Reported measurements

compound	conventional cell volume (measured) [Å³]
SnTe (rock salt, Fm-3m, 8 atoms per cell)	250
ThB4 (tetragonal, P4/mbm, Z = 4)	216.5
NdMn2O5 (Pbam, 32 atoms per cell, diffraction)	367.6
Ce(SiPt)2 (P4/nmm, 10 atoms per cell, powder)	177
Ba2InSbSe5 (Cmc21, Z = 4, 153 K, X-ray diffraction)	1064
CaSiPt (Pnma, Z = 4, single crystal, single-crystal diffraction)	223.1
ZrC (Fm-3m, Z = 4, powder, Debye-Scherrer X-ray diffraction)	104
MgPbF6 (R-3, hexagonal axes, Z = 3, diffraction)	333.2